{"formula": "orthorhombic V5WRh2", "sg": "Amm2", "xc": "r2SCAN", "magnetic moment on the tungsten atom [μ_B]": -0.16}
{"formula": "tetragonal LuFe4Ge2", "sg": "P4_2/mnm", "xc": "r2SCAN", "magnetic moment on the lutetium atom [μ_B]": -0.13, "magnetic moment on the iron atom [μ_B]": 2.66, "magnetic moment on the germanium atom [μ_B]": -0.07, "experiment": "ordered moment 0.44 μB (for Fe, in the low-temperature orthorhombic phase, by neutron diffraction)"}